PbZn4S4Te (space group Imm2)
functional: PET-OMat-S (machine-learned potential)
volume: 24.4 Å³ per atom

In2Hf2O7 (space group C2/m)
functional: r2SCAN
volume: 15.0 Å³ per atom

Ag3Pt (space group Pm-3m)
functional: r2SCAN
volume: 16.7 Å³ per atom

LaFCl2 (space group P63/mmc)
functional: PET-MAD-S 1.6+D3(BJ) (machine-learned potential)
volume: 23.2 Å³ per atom

Cu2C5NH12Br3 (space group P-1)
functional: r2SCAN+rVV10
volume: 11.2 Å³ per atom
experiment: volume 11.74 Å³/atom (173 K, diffraction)

chromium phosphide (space group P63/mmc)
functional: HSE06
volume: 11.8 Å³ per atom
experiment: CrP (Pnma): volume 12.47 Å³/atom (diffraction)

Ag15MgSiP15N32 (space group P1)
functional: r2SCANh
volume: 10.9 Å³ per atom

CsLiCeBr6 (space group P-31c)
functional: r2SCAN+rVV10
volume: 39.0 Å³ per atom